First-principles data

[DFT-PBEsol] InAlS3 in R3c: static dielectric constant ε_0 = 18.1
[r2SCAN+rVV10 with HSE06 band edges] Th3P4(110) [I-43d]/AlSb(110) [F-43m] heterointerface: valence band offset of Th3P4 with respect to AlSb = -0.40 eV, conduction band offset of Th3P4 with respect to AlSb = -1.41 eV
[DFT-r2SCAN] G-phase Zr6Ni7Al16: mean E_vac for a set of vacancies = 1.89 eV
[DFT-r2SCAN] Sc5Si2Te(001) surface in I4/mcm, terminated by half a plane of Te over 2 Sc: site-projected magnetic moment of the outermost Sc atoms = 0.24 Bohr magnetons
[DFT-r2SCAN] PTO (PbTiO3) in P2_1/m, (100) face, terminated by Pb over O: perpendicular relaxation of the outermost lead atoms away from the slab's central plane = -0.18 Å
[r2SCAN+rVV10] CoNiW2Sb4 in P-3m1: mean density of states in a window of roughly ±0.2 eV centred on E_F = 0.433 states/eV per atom
[DFT-PBEsol] KBaHgBi in F-43m: bulk modulus B_0 = 24 GPa
[DD-RSH-CAM with spin-orbit coupling] In2BP3O12 in P63/m, on the r2SCAN structure: computed energy band gap = 8.67 eV
[DFT-r2SCAN] CdAuO2 in P-1: E above hull = 53 meV atom⁻¹, cohesion energy = 3.25 eV per atom, ρ_calc = 9.82 g/cm3, formation enthalpy with spin-orbit coupling = -0.714 eV per atom
[r2SCAN+U] MnZrSnO6 in P4_2nm: valence-band hole effective mass within the ab plane = 1.8 m_0, c-axis hole mass m_h,c = 2.0 m_0
[r2SCAN+U] K2Na2W3MoO12 in Amm2: n(K 3p) per atom summed over filled states = 5.9, occupied K 3p band centre relative to E_F = -13.79 eV, n(W 5d) per atom summed over filled states = 3.2, occupied W 5d band centre relative to E_F = -6.32 eV, n(Mo 4d) per atom summed over filled states = 3.8, occupied Mo 4d band centre relative to E_F = -4.72 eV
[r2SCAN+rVV10] Hg2InBr in Cmcm: ⟨q_Bader⟩(Hg) = -0.03 e, ⟨q_Bader⟩(In) = 0.73 e, ⟨q_Bader⟩(Br) = -0.67 e
[DFT-r2SCAN] Ag8Cd(411) surface in I4/mmm: vacuum work function = 4.26 eV
[DFT-r2SCAN] NaH2AsO4·H2O in P2_12_12_1: lattice thermal conductivity along the most conductive direction at 300 K (BTE, r2SCAN) = 1.72 W/(m·K)
[DFT-r2SCAN] Ca2MnPt3Ga4 in P-4m2: net spin moment = 0.00 Bohr magnetons per atom
[r2SCAN+rVV10 shifted to the HSE06 gap] RbKMgCl4 in I4mm: direct absorption edge (α = 1 μm⁻¹) = 6.62 eV, computed E_onset − E_g = 0.26 eV, direct absorption edge (α = 10 μm⁻¹) = 7.27 eV, α at 589 nm (direct transitions only) = 0.00 per μm, ideal PCE at 0.5 μm absorber thickness (direct transitions only) = 0.0 %
[r2SCAN+rVV10] CaAg2Te2 in P-3m1: computed direct gap E_g,dir with spin-orbit coupling included = 1.23 eV
[DFT-r2SCAN] La2Ag3Zn2 in Cmcm: ⟨q_Bader⟩(La) = 1.46 e, ⟨q_Bader⟩(Ag) = -0.85 e, ⟨q_Bader⟩(Zn) = -0.18 e
[PET-OMat-S (machine-learned potential)] AgInSn in F-43m: average volume per atom = 25.3 A^3/atom
[DFT-r2SCAN] BaCr2As2(101) surface in I4/mmm, terminated by As over Cr: E_surf = 0.95 J/m²
[DFT-PBEsol] K2LaBiS4 in P2/m: bulk modulus B_0 = 41 GPa
[a hybrid's calculation of manganese's light (HSE06 ΔSCF on r2SCAN+U's structure, scaled to measurement)] walstromite (BaCa2Si3O9): luminescence energy of divalent manganese = 2.183 eV
[DFT (LDA)] TaNbPd in P4/nmm: mean density of states in a window of roughly ±0.4 eV centred on E_F = 0.740 states/eV per atom
[DFT-r2SCAN] Ti3CTe in Cmcm: n(Ti 3d) per atom summed over filled states = 3.0, occupied Ti 3d band centre relative to E_F = -2.22 eV, n(C 2p) per atom summed over filled states = 3.4, occupied C 2p band centre relative to E_F = -3.65 eV, n(Te 5s) per atom summed over filled states = 1.6, occupied Te 5s band centre relative to E_F = -13.33 eV
[DFT-PBEsol] BeZn4Se3Te2 in Imm2 (remark: doubtful): mean clamped-ion dielectric constant = 7.872, directionally averaged long-wavelength refractive index = 2.806
[r2SCAN and r2SCAN+rVV10] Sr4OI6 in P6_3mc (remark: signs depend on the cell's orientation): lattice contribution to the linear electro-optic coefficient r51 = -0.54 pm/V, lattice contribution to the linear electro-optic coefficient r13 = -0.12 pm/V, lattice contribution to the linear electro-optic coefficient r33 = -0.27 pm/V
[DFT-HSE06] scandium sesquisulfide (Sc2S3) in R-3c: computed minimum direct energy gap = 2.801 eV [experiment: Sc2S3 (Fddd): band gap 2.8 eV]
[r2SCAN+rVV10] BAsO3 in P-1: ρ_calc = 3.43 g/cm3, cohesion energy = 5.43 eV per atom
[rVV10] Zr3S5Se in R3: average volume per atom = 23.6 A^3/atom
[DFT-PBEsol] TiCoPtZn in I-4m2: average volume per atom = 13.4 A^3/atom
[r2SCAN+rVV10] BiOCl(001) [P4/nmm]/Bi2S3(100) [Pnma]: work of separation = 0.267 J/m², smallest cross-interface atomic separation = 3.22 Å, interfacial dipole energy = -0.0266 eV
[r2SCAN+U] Cs2NaCeCl6 in Fm-3m: magnetization = 0.035 T